DFT results

Within r²SCAN, tetragonal tantalum molybdenum chromium carbide TaMoCrC [P4/nmm] is found to have a largest atomic moment of 2.94 μB.
triclinic LiCrB2O5(OH) [P-1] was studied in r2SCAN+U (remark: the magnetic order is undecided), where its largest atomic moment equals 1.65 μB, its magnetisation equals 0.28 T and its lead of parallel spins over the best other order equals 1 meV per magnetic atom.
rhombohedral silver cadmium fluoride Ag6CdF12 [R-3] was studied in r²SCAN, where its largest atomic moment equals 0.41 μB, its magnetisation equals 0.16 T, its size of the spin polarisation at Fermi level equals 100 % and its lead of parallel spins over the best other order equals 7 meV per magnetic atom.
Within r2SCAN+U, orthorhombic sodium nickel oxide NaNi2O4 [Imma] is found to have a largest atomic moment of 1.05 μB, a magnetisation of 0.16 T and a lead of parallel spins over the best other order of 5 meV per magnetic atom.
Within r²SCAN, MnTc3O8 [C2/m] (remark: the magnetic order is undecided) is found to have a largest atomic moment of 2.50 μB, a magnetisation of 0.05 T and a size of the spin polarisation at Fermi level of 14 %.
Within r²SCAN, triclinic CrZr31O15N33 [P1] (remark: the magnetic order is undecided) is found to have a largest atomic moment of 0.92 μB.
Within r²SCAN, tetragonal GdHf4Fe5 intermetallic [P4/mmm] (remark: the magnetic order is undecided) is found to have a largest atomic moment of 7.39 μB, a magnetisation of 0.28 T and a size of the spin polarisation at Fermi level of 40 %.
Ca2Cu3ZnMn2Se8 [Cm] was studied in r²SCAN, where its largest atomic moment equals 4.23 μB, its magnetisation equals 0.00 T, its size of the spin polarisation at Fermi level equals 0.00 % and its lead of parallel spins over the best other order equals -86.9 meV per magnetic atom.
triclinic Ti2SiS5 [P1] was studied in r2SCAN+rVV10, where its largest atomic moment equals 0.22 μB and its size of the spin polarisation at Fermi level equals 8 %.
rhombohedral silver ruthenium oxide Ag8Ru8O27 [R3m] was studied in r²SCAN, where its largest atomic moment equals 1.28 μB, its magnetisation equals 0.27 T, its size of the spin polarisation at Fermi level equals 85 % and its lead of parallel spins over the best other order equals -17 meV per magnetic atom.
monoclinic magnesium vanadium nitride MgVN2 [P2_1/c] was studied in r2SCAN+rVV10 (remark: the magnetic order is undecided), where its largest atomic moment equals 0.78 μB, its magnetisation equals 0.24 T, its size of the spin polarisation at Fermi level equals 100 % and its lead of parallel spins over the best other order equals 3.4 meV per magnetic atom.
Within r²SCAN, monoclinic copper nickel fluoride CuNiF8 [C2] is found to have a largest atomic moment of 0.53 μB, a magnetisation of 0.10 T and a lead of parallel spins over the best other order of 2 meV per magnetic atom.
monoclinic Ag12Cd12Ga11CmTe36 [Cm] was studied in r2SCAN+rVV10 (remark: the magnetic order is undecided), where its largest atomic moment equals 6.81 μB, its magnetisation equals 0.04 T and its lead of parallel spins over the best other order equals 0.0 meV per magnetic atom.
rhombohedral cobalt gallium germanide Co3Ga3Ge [R-3m] was studied in r²SCAN, where its largest atomic moment equals 0.60 μB, its magnetisation equals 0.21 T, its size of the spin polarisation at Fermi level equals 22 % and its lead of parallel spins over the best other order equals 12 meV per magnetic atom.
VCr3Al2 [P-3m1] was studied in r²SCAN, where its largest atomic moment equals 2.77 μB, its magnetisation equals 0.90 T and its size of the spin polarisation at Fermi level equals 23 %.
Within r²SCAN, PdF2 [Pa-3] is found to have a largest atomic moment of 1.36 μB, a magnetisation of 0.00 T and a lead of parallel spins over the best other order of -90 meV per magnetic atom.
Al2MoTe4 [P422] was studied in r2SCAN+rVV10, where its largest atomic moment equals 0.79 μB, its magnetisation equals 0.00 T and its lead of parallel spins over the best other order equals -58 meV per magnetic atom.
monoclinic MoOF3 (molybdenum oxytrifluoride) [P2_1/c] was studied in r²SCAN (remark: the magnetic order is undecided), where its largest atomic moment equals 0.41 μB, its magnetisation equals 0.17 T and its lead of parallel spins over the best other order equals 0.0 meV per magnetic atom.
Within r²SCAN, cubic scandium aluminum oxide Sc6Al2O [Fm-3m] (remark: the magnetic order is undecided) is found to have a largest atomic moment of 0.14 μB, a magnetisation of 0.00 T, a size of the spin polarisation at Fermi level of 0.00 % and a lead of parallel spins over the best other order of -1 meV per magnetic atom.
monoclinic gallium aluminum oxide Ga2Al3O8 [C2/m] was studied in r²SCAN, where its largest atomic moment equals 0.17 μB, its magnetisation equals 0.09 T, its size of the spin polarisation at Fermi level equals 100 % and its lead of parallel spins over the best other order equals 6 meV per magnetic atom.
triclinic Au3IrOF4 [P-1] was studied in r²SCAN, where its largest atomic moment equals 0.55 μB, its magnetisation equals 0.02 T, its size of the spin polarisation at Fermi level equals 40 % and its lead of parallel spins over the best other order equals -5 meV per magnetic atom.
cadmium chromium sulfide thiospinel was studied in r²SCAN, where its largest atomic moment equals 2.81 μB, its magnetisation equals 0.51 T and its lead of parallel spins over the best other order equals 13 meV per magnetic atom. Experimentally, it has an ordered moment of 3 μB (normal cubic spinel, single crystal, for Cr, 2 K, SQUID magnetometry) and a net moment of 0.857 μB/atom (at 2 K, by SQUID magnetometry, on a single crystal).
Within r2SCAN+U, monoclinic CdCrO(PO4) [C2/c] is found to have a largest atomic moment of 2.31 μB, a magnetisation of 0.00 T and a lead of parallel spins over the best other order of -29 meV per magnetic atom.
Nb8Fe [Fmmm] was studied in r2SCAN+rVV10, where its largest atomic moment equals 2.11 μB, its magnetisation equals 0.00 T, its size of the spin polarisation at Fermi level equals 0.00 % and its lead of parallel spins over the best other order equals -19 meV per magnetic atom.